Simulation summary

With r²SCAN, we obtain for La3GaN in No. 167 a bulk resistivity at room temperature of 64.2 micro-ohm cm. Calculations on TiNb2CN2 in P-6m2 with PBEsol yield a bulk resistivity at room temperature of 34.0 micro-ohm cm. Calculations on NbTaMo in I4mm (on the lattice of NbWMo) with r²SCAN yield a bulk resistivity at room temperature of 9.4 micro-ohm cm. With r²SCAN, we obtain for TiNbAl2 in No. 139 a bulk resistivity at room temperature of 20.9 micro-ohm cm. With PBEsol, we obtain for WMoC in R3m a bulk resistivity at room temperature of 12.1 micro-ohm cm. With r²SCAN, we obtain for rock-salt scandium monophosphide in No. 225 a bulk resistivity at room temperature of 15.9 micro-ohm cm. Calculations on Th2AgSi3 in No. 187 with PBEsol yield a bulk resistivity at room temperature of 15.6 micro-ohm cm. Calculations on Zr2TaNbN4 in No. 187 with PBEsol yield a bulk resistivity at room temperature of 24.4 micro-ohm cm. Calculations on Mo (molybdenum) in No. 229 ([001]–[110] shear strain: +1.5%) with PBEsol yield a bulk resistivity at room temperature of 5.3 micro-ohm cm. Measurements on unstrained Mo (Im-3m) find a resistivity of 5 μΩ cm (bulk). Calculations on YbCu2Si2 in No. 139 with PBEsol yield a bulk resistivity at room temperature of 8.1 micro-ohm cm. Calculations on AlB2-type magnesium diboride with PBEsol (remark: doubtful) yield a bulk resistivity at room temperature of 5.9 micro-ohm cm. In the lab, MgB2 (P6/mmm) shows a resistivity of 10 μΩ cm (AlB2 type, 300 K, clean sample). With r²SCAN, we obtain for AlB2-type scandium diboride a bulk resistivity at room temperature of 8.7 micro-ohm cm. In the lab, it shows a resistivity of 15 μΩ cm (295 K). Calculations on LiRu2Ir in No. 156 with r²SCAN yield a bulk resistivity at room temperature of 11.4 micro-ohm cm. With PBEsol, we obtain for La3ThAs4 in No. 221 a bulk resistivity at room temperature of 25.9 micro-ohm cm. With PBEsol, we obtain for NaAg2 in No. 227 a bulk resistivity at room temperature of 5.2 micro-ohm cm. Calculations on Hf2BTe in No. 194 with PBEsol yield a bulk resistivity at room temperature of 27.4 micro-ohm cm. With r²SCAN, we obtain for L10 titanium monoaluminide ((001)-plane biaxial strain: +3%, cell clamped out of plane) a bulk resistivity at room temperature of 20.4 micro-ohm cm. In experiments on unstrained TiAl (phase not stated), the resistivity is 48.5 μΩ cm (fused sample). With PBEsol, we obtain for cubic rhenium(VI) oxide (uniaxial strain ∥ [110]: -1.5%) a bulk resistivity at room temperature of 4.8 micro-ohm cm. As measured, unstrained ReO3 (Pm-3m) has a resistivity of 9.2 μΩ cm (295 K). Calculations on alpha-titanium with PBEsol yield a bulk resistivity at room temperature of 50.8 micro-ohm cm. As measured, it has a resistivity of 42 μΩ cm (293 K, handbook value). Calculations on Li2PtH2 in No. 139 with r²SCAN yield a bulk resistivity at room temperature of 5.0 micro-ohm cm. Calculations on LaMg2P2 in No. 164 with PBEsol yield a bulk resistivity at room temperature of 34.4 micro-ohm cm. With PBEsol, we obtain for beta-elemental tin in No. 141 a bulk resistivity at room temperature of 9.9 micro-ohm cm. Measurements on it find a resistivity of 11.5 μΩ cm (body-centred tetragonal, 298 K). Calculations on ZrWTi2C4 in I-4m2 with PBEsol yield a bulk resistivity at room temperature of 40.1 micro-ohm cm. With r²SCAN, we obtain for BaAu2H in No. 187 a bulk resistivity at room temperature of 20.8 micro-ohm cm.